DFT results

At the HSE06 level, a (11-20)-oriented surface of Li<sub>2</sub>(BH<sub>4</sub>)(NH<sub>2</sub>) (R-3) (terminated by H over 2 H and Li, from the bulk band edges) shows an E<sub>vac</sub> − E<sub>CBM</sub> of 0.95 eV.
At the r²SCAN with HSE06 band edges level, a F<sub>O</sub> center in ZnSeO<sub>3</sub> (Pnma) (Wyckoff 8d, x = 0.19, y = 0.08, z = 0.37) shows a charge-state transition level (+/0) referenced to the VBM of 2.54 eV, a charge-state transition level (+/0) under the CBM of 2.64 eV, a charge-state transition level (0/−) referenced to the VBM of 3.29 eV and a charge-state transition level (0/−) under the CBM of 1.88 eV.
At the r²SCAN level, MnPdGe (P-62m) shows a m(Mn) of 3.90 μ_B and a m(Pd) of -0.04 μ_B.
At the r²SCAN level, cerium palladium sulfide (Ce<sub>3</sub>PdS<sub>6</sub>) (Cmc2<sub>1</sub>) shows an average QTAIM atomic volume of Ce of 18.7 Å3, an average QTAIM atomic volume of Pd of 21.0 Å3 and an average QTAIM atomic volume of S of 25.8 Å3.
According to optB88-vdW, PtS<sub>2</sub>F<sub>2</sub> (C2/m) has a density of states within about 0.2 eV of the Fermi energy of 0.482 states/eV per atom.
At the GGA-PBEsol level, the Zr-Ag-Ga compound ZrAgGa (C2/m) shows a theoretical band gap of 0.00 eV.
According to r²SCAN+rVV10, Ag<sub>2</sub>MnGeTe<sub>4</sub> (Pmn2<sub>1</sub>) has a main component V<sub>zz</sub> of the EFG tensor at Ge of 0.89 ×10²¹ V/m², a η<sub>Q</sub>(Ge) of 0.68, a Ge quadrupolar coupling constant C<sub>Q</sub> (absolute value) of 4.20 MHz and a highest NQR transition frequency for Ge of 0.673 MHz.
Experiment gives Sr2SiO4 (P21/c) a refractive index of 1.727 (at 656 nm, middle principal value, dispersion immersion method). At the r²SCAN+D4 level, Sr2SiO4 (Fddd) shows a softest optical mode frequency at q = 0 (negative if unstable) of 65.67 cm⁻¹, an average high-frequency dielectric constant of 2.913 and a n<sub>∞</sub> (orientational average) of 1.707.
At the r²SCAN level, TiMnRhPt (F-43m) shows a m(Ti) of 0.24 μ_B, a m(Mn) of 4.07 μ_B, a m(Rh) of 0.60 μ_B and a m(Pt) of 0.30 μ_B.
At the HSE06 level, ZrGe2 (P6222) (remark: doubtful: it includes the strain energy of another functional's geometry) shows an E<sub>f</sub> of -0.56 eV per atom.
At the r²SCAN level, cesium thallium rhodium fluoride (Cs<sub>2</sub>TlRhF<sub>6</sub>) (Fm-3m) shows a main component V<sub>zz</sub> of the EFG tensor at Cs of 0.00 ×10²¹ V/m², a main component V<sub>zz</sub> of the EFG tensor at Tl of 0.00 ×10²¹ V/m², a main component V<sub>zz</sub> of the EFG tensor at Rh of 0.00 ×10²¹ V/m², a main component V<sub>zz</sub> of the EFG tensor at F of 14.3 ×10²¹ V/m² and a η<sub>Q</sub>(F) of 0.00.
According to r²SCAN, the Mg-Pd-Pt-Zn compound MgPdPtZn (F-43m) has a density of states at the Fermi energy including spin-orbit interaction of 0.35 per eV per atom.
At the r²SCAN level, BaHg2O2Cl2 (P4/mbm) shows a main component V<sub>zz</sub> of the EFG tensor at Ba of -15.8 ×10²¹ V/m², a η<sub>Q</sub>(Ba) of 0.16, a Ba quadrupolar coupling constant C<sub>Q</sub> (absolute value) of 90.4 MHz, a highest NQR transition frequency for Ba of 45.4 MHz, a main component V<sub>zz</sub> of the EFG tensor at O of -12.0 ×10²¹ V/m² and a η<sub>Q</sub>(O) of 0.57.
According to HSEsol, filled beta-Mn-type Mo<sub>3</sub>Ni<sub>2</sub>N (remark: doubtful: the average over energy may be far from the value at the Fermi level itself, and can even change the other way) has a density of states within about 0.4 eV of the Fermi energy of 0.399 states/eV per atom.
At the mBJ level, CuAgCdSiSe2Te2 (P1) shows a theoretical band gap of 1.05 eV.
According to r²SCAN+SOC, holes in antiperovskite K<sub>3</sub>AuO (remark: The undoped crystal's own electrons and holes change the coefficient by 10 μV/K or more up to 10¹⁹ per cm³ at 600 K and up to 10²⁰ at 900 K, and the second set's often at heavier doping and lower temperature too. Those values, of which some even have their sign reversed, hang on the gap, and on giving electrons and holes the same relaxation time. r2SCAN usually makes a gap too narrow. HSE06 gives these bands a gap of 1.39 eV) has a Seebeck coefficient S at T = 600 K and doping concentration 1e+18 cm⁻³ of -84 μV/K, a Seebeck coefficient S at T = 600 K and doping concentration 1e+19 cm⁻³ of 611 μV/K, a Seebeck coefficient S at T = 600 K and doping concentration 1e+20 cm⁻³ of 460 μV/K and a Seebeck coefficient S at T = 600 K and doping concentration 1e+21 cm⁻³ of 262 μV/K.
At the r²SCAN+U+rVV10 level, Na3MnIn3Br8 (R-3m) shows a VB1–VB2 splitting in the spin channel of the VBM of 0.22 eV.
According to HSE06, BaSr<sub>2</sub>HfSn<sub>2</sub>O<sub>9</sub> (P3m1) has a conduction-band effective mass of 0.32 m_0.
According to r²SCAN with HSE06 band edges, a N<sub>O</sub> center in ordered Zr<sub>0.75</sub>Ti<sub>0.25</sub>O<sub>2</sub> (I-42m) (atomic position 8i: 0.22, 0.22, 0.41) has a ZPL energy for electron capture by the 0 charge state of 3.58 eV, a reorganisation energy λ for electron capture by a centre of charge 0 of 1.20 eV, a mean phonon energy of the q → q − 1 electron-capture transition with q = 0 of 55 meV, a lower bound on the electron–phonon coupling strength (Huang–Rhys S) for electron capture at defect charge 0 of 21.6 and a luminescence band maximum for radiative capture of an electron by the defect with charge 0 of 2.38 eV.
According to r²SCAN with HSE06 band edges, a V<sub>S</sub> center in silver mercury aluminum sulfide (AgHg<sub>2</sub>AlS<sub>4</sub>) (I-42m) (remark: further charges may be stable) has a charge-state transition level (2+/0) referenced to the VBM of 0.85 eV and a charge-state transition level (2+/0) under the CBM of 0.72 eV.
At the r²SCAN level, NdCr2B6 (Immm) shows an average volume per atom of 9.5 A^3/atom.
At the GGA-PBEsol level, CdGa3 (P4/mmm) shows a softest optical mode frequency at q = 0 (negative if unstable) of 55.12 cm⁻¹.
At the r²SCAN level, the Ni-Pt-Sn compound NiPt<sub>3</sub>Sn (Pnma) shows a 3d-projected electron count per Ni site in the occupied bands of 8.7, a mean energy of the filled nickel 3d states measured from the Fermi level of -2.08 eV, a 5d-projected electron count per Pt site in the occupied bands of 9.1, a mean energy of the filled platinum 5d states measured from the Fermi level of -3.58 eV, a 5s-projected electron count per Sn site in the occupied bands of 1.4 and a mean energy of the filled tin 5s states measured from the Fermi level of -8.58 eV.
According to GGA-PBEsol, hafnium ruthenium germanide (Hf<sub>2</sub>RuGe<sub>2</sub>) (P4/mbm) has an average volume per atom of 16.7 A^3/atom.
According to HSE06, BaSrSn2S4 (P2/m) (on the lattice of BaSrSn2Se4) has a theoretical minimum direct band gap of 1.966 eV.
According to r²SCAN, Y6ScIn (P4/mmm) has an elastic shear modulus of 26.8 GPa, a modulus of elasticity of 67.2 GPa, a lateral contraction ratio ν of 0.26, a volumetric mass density of 4.77 g cm⁻³, a bulk modulus B of 45.9 GPa and an A^U of 0.56.
At the r²SCAN+rVV10 level, an amorphous solid of 35.0% As, 65.0% Se by atoms (remark: a learned potential made the glass) shows a clamped-ion relative permittivity of 8.36 and an ε<sub>s</sub> of 12.2.
According to HSE06, sodium calcium plutonium sulfide (Na<sub>2</sub>Ca<sub>3</sub>PuS<sub>6</sub>) (C2/m) has a theoretical band gap of 1.81 eV.
According to r²SCAN+rVV10, C₉H₈AgN₅O₃S₂ (P2₁) has a single-crystal elastic constant C11 of 19.4 GPa, a single-crystal elastic constant C12 of 9.6 GPa, a single-crystal elastic constant C13 of 12.5 GPa, a single-crystal elastic constant C22 of 31.4 GPa, a single-crystal elastic constant C23 of 17.2 GPa and a single-crystal elastic constant C33 of 26.8 GPa.
At the r²SCAN level, In<sub>3</sub>P<sub>2</sub>As (Pmn2<sub>1</sub>) shows a hole conductivity effective mass (directional harmonic mean) of 0.128 m_0, a G<sub>Hill</sub> of 32.78 GPa, a Hill Young's modulus E<sub>H</sub> of 84.13 GPa, an isotropic Poisson ratio (VRH) of 0.283 and an empirical-model Hv of 4.949 GPa.
At the GGA-PBEsol level, zirconium aluminum oxide (Zr<sub>2</sub>AlO) (P6<sub>3</sub>/mmc) (lattice fixed to that of Ti<sub>2</sub>AlO) shows an elastic constant C<sub>33</sub> of 485.5 GPa, an elastic constant C<sub>44</sub> of 207.8 GPa, an isotropic Poisson ratio (VRH) of 0.339, an aggregate compressional wave velocity V<sub>P</sub> of 8.154 km s⁻¹, a transverse sound velocity v<sub>t</sub> of the polycrystalline aggregate of 4.025 km s⁻¹ and a Debye characteristic temperature from elastic data of 577.5 K.
According to r²SCAN, the Ca-Rh-Al compound Ca<sub>2</sub>Rh<sub>2</sub>Al<sub>3</sub> (C2/m) has a ρλ product along the least favorable axis of 29.4 ×10⁻¹⁶ Ω m².